DFT results

orthorhombic YAg [Pnma, #62]
functional: r2SCAN meta-GGA
calculated band gap: 0.0 eV
experiment: YAg (B2 (CsCl type), Pm-3m): band gap = 0 eV (a metal, no gap)

tetragonal ordered Hf0.5Ti0.5NbGe [I4mm, #107], (1 0 0) facet, 3.8 Å film
functional: r2SCAN meta-GGA
electronic density of states near the Fermi level (within about 0.2 eV): 1.240 states/eV per atom

monoclinic CsAgBe2Cl6 [C2/c, #15]
functional: r²SCAN+rVV10
formation enthalpy: -1.6 eV atom⁻¹

monoclinic Sr2MgAl3 [Cm, #8]
functional: r²SCAN+SOC
cell volume per atom: 27 Å3/atom
experiment: Sr2MgAl3 (P63/mmc): volume = 29.69 Å³/atom (293 K, diffraction)